PBE gives B<sub>6</sub>Mg<sub>5</sub>Pu<sub>7</sub> (space group P31m, No. 157) a formation energy of -0.19 eV per atom. r2SCAN+U gives Fe<sub>7</sub>Mg<sub>2</sub>Mn<sub>3</sub>O<sub>16</sub> (space group Pm, No. 6) a largest atomic moment of 4.11 μB, a magnetisation of 0.42 T and a lead of parallel spins over the best other order of -104 meV per magnetic atom. PBE predicts that ordered In<sub>0.5</sub>Ga<sub>0.5</sub>Te (space group P4/mmm, No. 123) has a volume of 29.0 Å³ per atom. PBEsol, harmonic gives Al<sub>2</sub>LiO<sub>6</sub>Sb (space group R3, No. 146) a lowest optical phonon at Γ (negative if imaginary) by PBEsol of 219 cm⁻¹, a highest phonon at Γ without the LO shift by PBEsol of 735 cm⁻¹, a lowest phonon among the waves that double the cell (negative if imaginary) by PBEsol of 136 cm⁻¹, a most imaginary phonon (negative, or 0 if there is none) by PBEsol of 0 cm⁻¹, a top of the phonon spectrum by PBEsol of 810 cm⁻¹ and a mean phonon frequency by PBEsol of 438 cm⁻¹. r2SCAN+rVV10 predicts that Ge<sub>3</sub>LaV (space group P6<sub>3</sub>/mmc, No. 194) has a largest atomic moment of 1.53 μB, a magnetisation of 0.00 T, a size of the spin polarisation at Fermi level of 0.0 % and a lead of parallel spins over the best other order of -129 meV per magnetic atom. r2SCAN with independent particles and rev-vdW-DF2's gap gives Br<sub>2</sub>PtSr<sub>2</sub> (space group R-3m, No. 166) an electronic permittivity by independent particles of 5.94 and a spread of the onset of absorption between polarisations of 0.37 eV. PBEsol predicts that Co<sub>6</sub>NbW (space group P-6m2, No. 187) has an elastic constant C33 of 549.4 GPa, an elastic constant C44 of 129.8 GPa, a Poisson's ratio (Hill average) of 0.284, a longitudinal speed of sound in a polycrystal of 6.473 km/s, a transverse speed of sound in a polycrystal of 3.557 km/s and an elastic Debye temperature of 525.8 K. the RPA on formation and cohesion (on PBE's orbitals) predicts that LiNbN2 (space group R-3m) has a formation energy by the RPA of -0.94 eV per atom and a cohesive energy by the RPA of 5.41 eV per atom. PBEsol+DMFT at 600 K with a fixed double counting gives FeLiPt<sub>2</sub> (space group P4/mmm, No. 123) (double counting: fixed, kelvin: 600) a magnetic ions' share of the states at the poorer edge of the gap by DMFT, taken as 0 if there is no gap or a wide band sets it of 0.0 %. PBEsol predicts that indium(II) telluride-II has a lattice constant a of 6.160 Å, a density of 6.890 g/cm³, a mean distance to the nearest neighbour of 3.080 Å, a shortest distance from In to its first shell of neighbours of 3.080 Å and a longest distance from In to its first shell of neighbours of 3.080 Å. Experiment gives InTe (Fm-3m) a = 6.177 Å (298 K). Experiment gives InTe (I4/mcm) a density of 6.29 g/cm³ (298 K). r²SCAN predicts that ZrTi2AuN (space group P4/mmm) has a largest atomic moment of 0.38 μB, a magnetisation of 0.00 T, a size of the spin polarisation at Fermi level of 0.0 % and a lead of parallel spins over the best other order of -9.2 meV per magnetic atom. r²SCAN predicts that NaCuSb (space group F-43m) has a calculated band gap of 0.00 eV.